Calculations on Au2BaBi4 [#136] with r²SCAN+rVV10 yield a permittivity at 633 nm (ε1) of 0.84 and a permittivity at 633 nm (ε2) of 30.
Calculations on nickel substituting for silicon (site 2 of 2) in Si3Y [#139] (1 in 24) with r²SCAN+SOC yield a density of states within about 0.4 eV of the Fermi level of 0.335 states/eV per atom.
With r2SCAN meta-GGA, we obtain for Ag3F2O2 [#12] a mean Bader charge (Ag) of 0.77 e, a mean Bader charge (O) of -0.42 e and a mean Bader charge (F) of -0.74 e.
Calculations on LaP2 [Cc] with r2SCAN meta-GGA yield a largest shear thickness coupling k2 of 0.3 %, a largest clamped film e31f of 0.26 C/m² and a largest harvesting figure of 0.33 GPa.
Calculations on LTT NiO4Pr2 with r²SCAN+U yield a net moment without 4f moments of 0.00 μB per formula unit.
As measured, unstrained MnGa2S4 (I-4) has a band gap of 3.47 eV (single crystal, in the basal plane, spectroscopic ellipsometry). Calculations on manganese gallium sulfide (MnGa2S4) [#82] (-3% biaxial strain in the (001) plane) with rVV10+U yield a calculated band gap of 2.12 eV.
With r2SCAN meta-GGA, we obtain for LaInCN2O2 [P3m1] a mean electron mass of 0.71 electron masses.
Calculations on Sc4Zr [I4/m] with r2SCAN meta-GGA yield a unscreened plasma energy of free electrons of 2.58 eV, a least unscreened plasma energy over polarisations of 2.44 eV, a lowest plasmon of 7.53 eV, a plasmonic quality −ε1/ε2 at 633 nm of 0.22, a sunlight absorbed by an opaque piece of 41 % and a daylight through a 10 nm film of 30 %.
Calculations on P63/mmc InSe(0001) on Cmc21 Al4CO4(110) with r²SCAN+rVV10 with HSE06 band edges yield a valence offset (film less substrate) of 1.28 eV and a conduction offset (film less substrate) of -2.81 eV.
As measured, unstrained MoS2 (R3m) has a volume of 17.73 Å³/atom (diffraction). With rev-vdW-DF2, we obtain for moly disulfide (MoS2) [#187] (+1.5% biaxial strain in the (0001) plane) a volume of 18.9 Å³ per atom.
With r²SCAN+rVV10 shifted to the HSE06 gap, we obtain for C16H22N2 [#2] an onset of direct absorption at 1 per μm of 4.25 eV, a calculated onset above band gap of 0.10 eV, an onset of direct absorption at 10 per μm of 4.28 eV, a direct absorption at 589 nm of 0.00 per μm and an efficiency of an ideal solar cell 0.5 μm thick by direct absorption of 0.0 %.
With r2SCAN meta-GGA, we obtain for omega-zirconium (at 600 K) a median free path (heat carriers) of 13 nm, a median speed (heat carriers) of 2.5 km/s and a median lifetime (heat carriers) of 4.9 ps.
With r2SCAN meta-GGA, we obtain for Li2SiO3 [Cmc21] a distance to the next valence band of 0.00 eV.
Calculations on B2Ba2MgO6 [#166] with r2SCAN meta-GGA yield a hole Frohlich coupling of 4.74, a hole polaron binding of 266 meV and a mean longitudinal polar phonon of 54 meV.
With r2SCAN meta-GGA, we obtain for Rh5TiZr2 [#55] a unscreened plasma energy of free electrons of 3.09 eV, a least unscreened plasma energy over polarisations of 2.90 eV, a lowest plasmon of 10.07 eV, a sunlight absorbed by an opaque piece of 43 %, a daylight through a 10 nm film of 19 % and a width of hyperbolic range of 0.00 eV.
With HSE06 hybrid DFT, we obtain for Rb2S6Tb3Tl [#12] a net moment of 1.50 μB per atom.